DFT results

## BiS2 [C2/m], electrons as charge carriers
r2SCAN with spin–orbit coupling results
remark: The undoped crystal's own electrons and holes change the coefficient by 10 μV/K or more up to 10¹⁸ per cm³ at 900 K, and the second set's often at heavier doping and lower temperature too. Those values hang on the gap, and on giving electrons and holes the same relaxation time. r2SCAN usually makes a gap too narrow. HSE06 gives these bands a gap of 1.47 eV
thermopower at 300 K for a doping level of 1e+18 cm⁻³: -518 μV K⁻¹
thermopower at 300 K for a doping level of 1e+19 cm⁻³: -322 μV K⁻¹
thermopower at 300 K for a doping level of 1e+20 cm⁻³: -142 μV K⁻¹
thermopower at 300 K for a doping level of 1e+21 cm⁻³: -27 μV K⁻¹

## Sr2CoTaO6 [Fm-3m]
r2SCAN+U results
ω_LO,max: 777 cm^-1

## trigonal CaCd2P2(0001) covered by cubic BaMoO3(111)
r2SCAN+rVV10 results
shortest distance across the interface: 2.44 Å
interface dipole potential: 0.775 eV

## Ba4InO [I4_1/a]
r2SCAN results
main component V_zz of the EFG tensor at Ba: -17.8 ×10²¹ V/m²
Ba quadrupolar asymmetry parameter η_Q: 0.93
absolute value of the nuclear quadrupole coupling constant of barium: 101 MHz
maximum barium nuclear quadrupole resonance (NQR) frequency: 57.5 MHz
main component V_zz of the EFG tensor at In: -11.8 ×10²¹ V/m²
In quadrupolar asymmetry parameter η_Q: 0.00

## monoclinic HfO2, Au_i center
r2SCAN with HSE06 band edges results
remark: further charges may be stable
ε(+1/-1) − E_v: 3.66 eV
E_c − ε(+1/-1): 2.03 eV

## 2H-MoS2 [P6_3/mmc], v_Mo-Nb_Mo complex
HSE06 results
remark: another spin is within 0.1 eV
M_tot (q = 0): 1 μ_B
M_tot (q = -1): 0 μ_B

## AgBiOS [P4/nmm], electrons as charge carriers
HSE06 with spin–orbit coupling results
thermopower at 600 K for a doping level of 1e+18 cm⁻³: -431 μV K⁻¹
thermopower at 600 K for a doping level of 1e+19 cm⁻³: -241 μV K⁻¹
thermopower at 600 K for a doping level of 1e+20 cm⁻³: -101 μV K⁻¹

## ZnCrP2O7 [P-1]
r2SCAN+U results
average Bader volume of Zn: 9.1 Å^3
average Bader volume of Cr: 11.5 Å^3
average Bader volume of P: 2.7 Å^3
average Bader volume of O: 13.7 Å^3

## Ba2YBiO6 [R-3]
r2SCAN results
calculated E_g^dir: 2.75 eV
calculated electronic band gap E_g with SOC included: 2.79 eV

## Sr2ErNpN4 [P2/m]
r2SCAN results
VB1–VB2 splitting in the spin channel of the VBM: 0.74 eV

## Mn2CrSiS6 [R3], in the unit cell of Mn2CrGeS6
PBEsol+DMFT results
highest long-lived on-site d-electron moment in the paramagnetic (PM) phase: 4.186 μ_B
maximum instantaneous local moment of a d shell: 4.274 μ_B

## W3Ir–a-Al2O3 interface
r2SCAN results
remark: a learned potential made the glass; this method failed a lab check: effective work function on HfO₂
Φ_m,eff: 4.21 eV

## HgCN2 [P2_1/c], -1.5% equibiaxial strain in (010)
rVV10 results
atomic volume: 15.5 Å³ per atom
experiment: unstrained HgCN2 (P21/c): volume 15.25 Å³/atom (diffraction)

## LiAc2TaS6 [R-3]
r2SCAN results
main component V_zz of the EFG tensor at Li: 0.00 ×10²¹ V/m²
main component V_zz of the EFG tensor at Ac: 15.3 ×10²¹ V/m²
Ac quadrupolar asymmetry parameter η_Q: 0.00
main component V_zz of the EFG tensor at Ta: 4.41 ×10²¹ V/m²
Ta quadrupolar asymmetry parameter η_Q: 0.00
absolute value of the nuclear quadrupole coupling constant of tantalum: 338 MHz

## LiCaRuGa3 [R3m], -1.5% equibiaxial strain in (0001)
r2SCAN results
minimum optical phonon frequency ω_min at the Γ point (imaginary modes negative): 115.1 cm^-1

## NbIrGa [P-6m2]
r2SCAN results
number of electrons in occupied 4p states per Ga atom: 2.3
normalized first moment of the occupied Ga 4p projected density of states about E_F: -3.65 eV

## K3Cu2HgF9 [C2]
r2SCAN+U results
E_hull: 25 meV atom⁻¹
density: 4.65 g/cc
DFT+SOC formation energy: -2.312 eV/atom

## antiperovskite Sr3SnO [Pm-3m], La_Sr center
a hydrogen-like model (on r2SCAN+rVV10's band mass) results
remark: a hydrogen-like estimate
energy separation between the deepest defect level and the nearest band edge: 0.00 eV
La donor ionization energy: 0.00 eV

## CuGeAsS [R3m], Cr_Cu center, growth conditions most conducive to defect formation
r2SCAN with HSE06 band edges results
remark: further charges may be stable
ΔE_f(q = +1) with the Fermi energy at the VBM: 1.07 eV

## Gd3ZrO [Pm-3m]
r2SCAN results
K_0: 64 GPa

## Au4GaSnSb2 [I4/mmm]
r2SCAN results
nearest-neighbour Au–Ga distance: 2.68 Å
nearest-neighbour Au–Sb distance: 2.81 Å
nearest-neighbour Au–Sn distance: 2.81 Å

## TaNbMo [I4/mmm]
SevenNet-0 (machine-learned potential) results
polycrystalline transverse sound velocity: 1.407 km/s
Debye temperature derived from elastic moduli: 183.9 K

## C14H32B2CoO18 [P-1]
r2SCAN+rVV10 results
magnetization: 0.062 T

## IrPtZnAl [P4mm]
r2SCAN results
bare conduction-electron plasma energy E_p: 5.29 eV
lowest principal unscreened plasma frequency: 4.55 eV
position of the lowest plasmon resonance: 20.32 eV
localized surface plasmon resonance quality factor −ε_1/ε_2 at 633 nm: 0.25
fraction of incident sunlight absorbed by an opaque specimen: 41 %
luminous transmittance of a 10 nm thick film: 32 %

## IrRh [R-3m]
PET-OMAD-S (machine-learned potential) results
G_VRH: 220.1 GPa
E_Hill: 541.7 GPa
elastic stiffness c11: 649.9 GPa
elastic stiffness c12: 192.8 GPa
elastic stiffness c13: 171.3 GPa
elastic stiffness c33: 648.3 GPa

## ThPo2 [P-3m1]
HSE06+D3 results
formation enthalpy: -0.96 eV/atom

## In4GaBSb6 [C222]
PET-OMat-S (machine-learned potential) results
minimum optical phonon frequency ω_min at the Γ point (imaginary modes negative): 37.91 cm^-1

## Tl2CrUCl8 [P-1]
r2SCAN+U+rVV10 shifted to the HSE06 gap results
calculated absorption onset relative to the band gap: 0.00 eV
lowest photon energy with direct absorption coefficient α_dir ≥ 10 μm⁻¹: 2.53 eV
absorption coefficient at 589 nm from direct transitions: 0.00 per μm
ideal PCE at 0.5 μm absorber thickness (direct transitions only): 6.3 %

## Ti4FeCu [P4/mmm]
r2SCAN results
bare conduction-electron plasma energy E_p: 3.61 eV
lowest principal unscreened plasma frequency: 2.39 eV
position of the lowest plasmon resonance: 11.49 eV
fraction of incident sunlight absorbed by an opaque specimen: 41 %
luminous transmittance of a 10 nm thick film: 15 %
spectral width of the indefinite-permittivity range: 0.00 eV

## CaAl2Si2O7(OH)2·H2O [Cmcm]
HSE06+D3 results
formation enthalpy: -2.52 eV/atom
experiment: formation enthalpy -1165.2 kcal/mol for CaAl2Si2O8(H2O)2 (lawsonite, 298 K)

## CuMg30FeO32 [P4/mmm]
r2SCAN+U results
site-projected magnetic moment of Cu: 0.67 μ_B
site-projected magnetic moment of Fe: 3.39 μ_B

## Ba2Au [P-3m1]
r2SCAN+rVV10 results
nearest-neighbour Ba–Au distance: 3.25 Å